Computed values

According to DFT (r2SCAN), CuV4S8 in F-43m has an energy above hull of 6 meV/atom, a cohesive energy of 4.58 eV/atom, a states at Fermi level of 0.67 per eV per atom, an unenhanced Sommerfeld coefficient of 20.5 mJ/(mol K²) and a density of 3.84 g/cm³. At the PBEsol+DMFT level, NiSi in Pmmn (+3.38% shear strain between [001] and [010]) shows an electronic heat capacity coefficient γ of 1.368 mJ/(mol K²). Experiment gives unstrained NiSi (Pnma) a Sommerfeld coefficient of 1.73 mJ/(mol K²). According to r2SCAN+rVV10, monoclinic Tl₂MnNpTe₄ in P2/m has an energy above hull of 51 meV/atom, a cohesive energy of 3.57 eV/atom, a states at Fermi level of 0.15 per eV per atom, an unenhanced Sommerfeld coefficient of 2.88 mJ/(mol K²), a density of 7.76 g/cm³ and a formation energy with spin-orbit coupling of -0.640 eV/atom. At the DFT (r2SCAN) level, monoclinic Nb₂RhTe₄ in C2/m shows an energy above hull of 60 meV/atom, a cohesive energy of 4.40 eV/atom, a states at Fermi level of 0.45 per eV per atom, an unenhanced Sommerfeld coefficient of 7.42 mJ/(mol K²), a density of 8.13 g/cm³ and a formation energy with spin-orbit coupling of -0.478 eV/atom. At the DFT (r2SCAN) level, Ca2PdAg in Fm-3m shows an energy above hull of 32 meV/atom, a cohesive energy of 3.26 eV/atom, a states at Fermi level of 0.47 per eV per atom, an unenhanced Sommerfeld coefficient of 4.40 mJ/(mol K²) and a density of 5.26 g/cm³. According to DFT (r2SCAN), orthorhombic W₃PdB₃ in Cmcm has an energy above hull of 95 meV/atom, a cohesive energy of 6.90 eV/atom, a states at Fermi level of 0.28 per eV per atom, an unenhanced Sommerfeld coefficient of 4.62 mJ/(mol K²), a density of 14.83 g/cm³ and a formation energy with spin-orbit coupling of -0.231 eV/atom. According to r2SCAN+rVV10, harmonic, SrCaZn3 in Cmcm has a ratio of the lowest phonon gap's upper edge to its lower (1 if there is no gap) by r2SCAN of 1, a zero-point energy by r2SCAN of 21.2 meV per atom and a vibrational entropy at 298 K by r2SCAN of 209.5 J/(mol K). According to PBEsol+DMFT, tetragonal SrRu₂SiP in I4mm has an electronic heat capacity coefficient γ of 5.345 mJ/(mol K²). According to r2SCAN+rVV10, rhombohedral Sb₃AsTe₃ in R3̄m has an energy above hull of 22 meV/atom, a cohesive energy of 2.78 eV/atom, a states at Fermi level of 0.04 per eV per atom, an unenhanced Sommerfeld coefficient of 0.70 mJ/(mol K²), a density of 6.39 g/cm³ and a formation energy with spin-orbit coupling of -0.066 eV/atom. At the DFT (PBEsol) level, hexagonal NaNbO₂ in P6₃/mmc shows a lowest optical phonon at the zone centre (negative if imaginary) of 59.82 cm⁻¹, a mean linear thermal expansion coefficient at 300 K of 9.484 10⁻⁶/K, a thermal expansion coefficient across the c axis at 300 K of 7.227 10⁻⁶/K, a thermal expansion coefficient along the c axis at 300 K of 14.00 10⁻⁶/K, a mean Grüneisen parameter at 300 K of 1.469 and a heat capacity at constant pressure at 300 K of 78.32 J/(mol K). According to r2SCAN+rVV10, rhombohedral Ba₅La₃Se₈ in R3̄m has an energy above hull of 33 meV/atom, a cohesive energy of 5.16 eV/atom, a states at Fermi level of 0.39 per eV per atom, an unenhanced Sommerfeld coefficient of 14.7 mJ/(mol K²) and a density of 5.55 g/cm³. At the DFT (r2SCAN) level, monoclinic Ca₈Au₂Sn in C2/m shows an energy above hull of 73 meV/atom, a cohesive energy of 2.93 eV/atom, a states at Fermi level of 0.51 per eV per atom, an unenhanced Sommerfeld coefficient of 13.2 mJ/(mol K²), a density of 3.94 g/cm³ and a formation energy with spin-orbit coupling of -0.513 eV/atom. At the DFT (r2SCAN) level, Ti8CrSb2 in Immm shows an energy above hull of 85 meV/atom, a cohesive energy of 4.42 eV/atom, a states at Fermi level of 0.66 per eV per atom, an unenhanced Sommerfeld coefficient of 17.1 mJ/(mol K²), a density of 5.90 g/cm³ and a formation energy with spin-orbit coupling of -0.236 eV/atom. At the DFT (r2SCAN) level, orthorhombic SrPd₃Al₂ in Cmcm shows an energy above hull of 49 meV/atom, a cohesive energy of 4.36 eV/atom, a states at Fermi level of 0.39 per eV per atom, an unenhanced Sommerfeld coefficient of 5.58 mJ/(mol K²) and a density of 6.54 g/cm³. According to DFT (r2SCAN), tetragonal Ba₆Fe₈S₁₅ in I4/m has an isochoric heat capacity (50 K) of 226 J/(mol K), an isochoric heat capacity (100 K) of 438 J/(mol K), an isochoric heat capacity (200 K) of 612 J/(mol K), an isochoric heat capacity (298 K) of 667 J/(mol K), an isochoric heat capacity (600 K) of 708 J/(mol K) and an isochoric heat capacity (1000 K) of 719 J/(mol K). According to r2SCAN+rVV10, Sr5Sb3 in P63/mcm has a vibrational entropy (50 K) of 68.0 J/(mol K), a vibrational entropy (100 K) of 167.2 J/(mol K), a vibrational entropy (200 K) of 292.8 J/(mol K), a vibrational entropy (298 K) of 370.4 J/(mol K), a vibrational entropy (600 K) of 508.0 J/(mol K) and a vibrational entropy (1000 K) of 609.6 J/(mol K). At the DFT (r2SCAN) level, monoclinic BaGaH₅ in P2₁ shows a vibrational entropy (50 K) of 18.9 J/(mol K), a vibrational entropy (100 K) of 46.9 J/(mol K), a vibrational entropy (200 K) of 88.9 J/(mol K), a vibrational entropy (298 K) of 121.8 J/(mol K), a vibrational entropy (600 K) of 201.6 J/(mol K) and a vibrational entropy (1000 K) of 275.1 J/(mol K). At the DFT (r2SCAN) level, cubic La₇Mg in Fm3̄m shows an energy above hull of 16 meV/atom, a cohesive energy of 3.68 eV/atom, a states at Fermi level of 1.00 per eV per atom, an unenhanced Sommerfeld coefficient of 18.96 mJ/(mol K²) and a density of 5.91 g/cm³. According to PBEsol+DMFT, rhombohedral PdNiO₂ in R3̄m ((0001) plane strained biaxially by -1%) has an electronic heat capacity coefficient γ of 24.844 mJ/(mol K²). According to DFT (r2SCAN), triclinic Cu₁₃Ga₂ in P1̄ has an energy above hull of 13 meV/atom, a cohesive energy of 3.80 eV/atom, a states at Fermi level of 0.29 per eV per atom, an unenhanced Sommerfeld coefficient of 10.1 mJ/(mol K²) and a density of 9.03 g/cm³. At the DFT (r2SCAN) level, CsCl-type GdAg in Pm3̄m shows an energy above hull of 0.0 meV/atom, a cohesive energy of 3.71 eV/atom, a states at Fermi level of 0.57 per eV per atom, an unenhanced Sommerfeld coefficient of 2.70 mJ/(mol K²) and a density of 8.99 g/cm³. According to PET-OMat, harmonic, on a structure that the potential relaxed and DFT didn't, monoclinic Sr₃VSb₃ in C2/m has a ratio of the lowest phonon gap's upper edge to its lower (1 if there is no gap) by a learned potential of 1.45, a zero-point energy by a learned potential of 19.4 meV per atom and a vibrational entropy at 298 K by a learned potential of 327.6 J/(mol K). At the DFT (r2SCAN) level, hexagonal V₃Pd₄ in P6/mmm shows an energy above hull of 123 meV/atom, a cohesive energy of 4.50 eV/atom, a states at Fermi level of 0.87 per eV per atom, an unenhanced Sommerfeld coefficient of 14.28 mJ/(mol K²) and a density of 9.75 g/cm³. At the DFT (PBEsol) level, tetragonal NaLiS in P4/nmm shows a lowest optical phonon at the zone centre (negative if imaginary) of 138.6 cm⁻¹, a mean linear thermal expansion coefficient at 300 K of 27.20 10⁻⁶/K, a thermal expansion coefficient across the c axis at 300 K of 32.12 10⁻⁶/K, a thermal expansion coefficient along the c axis at 300 K of 17.37 10⁻⁶/K, a mean Grüneisen parameter at 300 K of 1.441 and a heat capacity at constant pressure at 300 K of 68.43 J/(mol K). According to DFT (r2SCAN), Hg2CdZnS4 in I-42m has an isochoric heat capacity (50 K) of 74.4 J/(mol K), an isochoric heat capacity (100 K) of 123.2 J/(mol K), an isochoric heat capacity (200 K) of 171.2 J/(mol K), an isochoric heat capacity (298 K) of 185.6 J/(mol K), an isochoric heat capacity (600 K) of 196.0 J/(mol K) and an isochoric heat capacity (1000 K) of 198.4 J/(mol K). According to r2SCAN+U, rhombohedral Ca₇NiIr₂O₁₂ in R32 has an energy above hull of 54 meV/atom, a states at Fermi level of 0.09 per eV per atom, an unenhanced Sommerfeld coefficient of 4.6 mJ/(mol K²), a density of 5.57 g/cm³ and a formation energy with spin-orbit coupling of -2.479 eV/atom. According to DFT (r2SCAN), Ba2SrMg in P4mm has an energy above hull of 32 meV/atom, a cohesive energy of 1.92 eV/atom, a states at Fermi level of 0.89 per eV per atom, an unenhanced Sommerfeld coefficient of 8.40 mJ/(mol K²) and a density of 3.06 g/cm³. At the DFT (r2SCAN) level, trigonal K₃Cu₂RhF₉ in P3̄m1 shows an energy above hull of 33 meV/atom, a cohesive energy of 3.89 eV/atom, a states at Fermi level of 0.17 per eV per atom, an unenhanced Sommerfeld coefficient of 5.9 mJ/(mol K²) and a density of 4.25 g/cm³. According to r2SCAN+rVV10, harmonic, RbLi2BO3 in Pnma has a highest phonon by r2SCAN with dispersion forces of 1385 cm⁻¹, a vibrational entropy at 298 K by r2SCAN with dispersion forces of 130.9 J/(mol K) and a frequency of the most imaginary phonon by r2SCAN with dispersion forces (negative, or 0 if there is none) of 0 cm⁻¹. According to PBEsol+DMFT, hexagonal MgNi₃ in P6₃/mmc has an electronic heat capacity coefficient γ of 44.76 mJ/(mol K²). According to DFT (r2SCAN), CuZn4 in Cm has an energy above hull of 52 meV/atom, a cohesive energy of 1.98 eV/atom, a states at Fermi level of 0.22 per eV per atom, an unenhanced Sommerfeld coefficient of 2.55 mJ/(mol K²) and a density of 7.51 g/cm³. According to DFT (r2SCAN), Mg2Pd3Cu3 in Pmmm has an energy above hull of 43 meV/atom, a cohesive energy of 3.80 eV/atom, a states at Fermi level of 0.21 per eV per atom, an unenhanced Sommerfeld coefficient of 3.92 mJ/(mol K²) and a density of 8.32 g/cm³.